Calculated properties

[r2SCAN+U+rVV10] PaVI6 (P-31m): modulus of the Pa atomic spin moment with SO coupling = 0.99 μ_B, modulus of the V atomic spin moment with SO coupling = 2.65 μ_B, total spin mag. moment incl. SO coupling = 3.94 μB per formula unit
[DFT (r2SCAN)] AgBiMo₂O₈ (I4̄): calculated bandgap = 2.4 eV
[r2SCAN+rVV10] C17H14N2O (P-1): main component Vzz of the EFG tensor at O = -13.3 ×10²¹ V/m², O quadrupolar asymmetry parameter ηQ = 0.48, absolute value of the nuclear quadrupole coupling constant of oxygen = 8.24 MHz, highest zero-field quadrupole resonance frequency of the O nuclei = 2.37 MHz
[hybrid DFT (HSE06)] potassium metaarsenate (P2₁2₁2₁): calculated bandgap = 5.4 eV
[DFT (r2SCAN)] ZnSc8Hf3Zr4N16 (R-3m): ΔR between polarizations at 633 nm = 11 points, redness minus yellowness (a* − b*) = 51
[r2SCAN+rVV10 shifted to the HSE06 gap] C₁₄H₉F₃N₃ (P1̄): n(0) = 1.81, clamped-ion dielectric permittivity ε(∞) = 3.27, index of refraction at 589 nm = 1.88, birefringence Δn at long wavelengths = 0.386, Δn(589 nm) = 0.478, optical absorption edge at 1 μm⁻¹ (direct transitions only) = 1.64 eV
[hybrid DFT (HSE06)] wolframite-type gallium orthotantalate (P2/c), substitutional silver on the gallium site (Ag_{Ga}), 1 out of 4: calculated maximum bandgap in the neighbourhood of the Fermi energy = 2.424 eV, calculated HOMO-LUMO gap = 1.652 eV, total spin moment per cell = 2 μ_B, largest single-site spin moment (m_max) = 0.894 μ_B [experiment: undoped GaTaO4 (P2/c): band gap = 4.61 eV (powder, diffuse reflectance)]
[DFT-PBEsol] SrMnP (P4/nmm), at 1.5 gigapascals: density of states within about 0.2 eV of the Fermi energy = 0.627 states/eV per atom, DOS spin polarization near EF = -35.45 %, largest single-site spin moment (m_max) = 1.545 μ_B, MAE per atom (> 0 for easy axis) = 0.101 meV atom⁻¹, magnetocrystalline anisotropy constant K (K > 0 for an easy axis) = 0.779 MJ/m³, orbital magnetic moment μL of the most magnetic species = 0.022 μ_B
[DFT (r2SCAN)] SrYGa₂ (P4/mmm): mean Bader effective charge QB of Sr = 1.27 e, mean Bader effective charge QB of Y = 1.49 e, mean Bader effective charge QB of Ga = -1.38 e
[r2SCAN+rVV10] Sr5Sn2P6 (Pbam): vibrational Helmholtz free energy at 50 K = 31 meV atom⁻¹, vibrational Helmholtz free energy at 100 K = 27 meV atom⁻¹, vibrational Helmholtz free energy at 200 K = 8 meV atom⁻¹, vibrational Helmholtz free energy at 298 K = -23 meV atom⁻¹, vibrational Helmholtz free energy at 600 K = -158 meV atom⁻¹, vibrational Helmholtz free energy at 1000 K = -396 meV atom⁻¹
[DFT (r2SCAN)] CaMg2Al2N4 (Cm): Fröhlich α (electrons) = 1.26, conduction-band polaron binding energy = 79 meV, polaron-renormalized electron effective mass = 0.41 mₑ, valence-band Fröhlich constant = 2.48, polaron binding energy Ep (holes) = 158 meV, polaron effective mass mp* (holes) = 2.0 mₑ
[r2SCAN+D4] GeSeS (P2₁/c): shear modulus = 10 GPa, Young's modulus = 24 GPa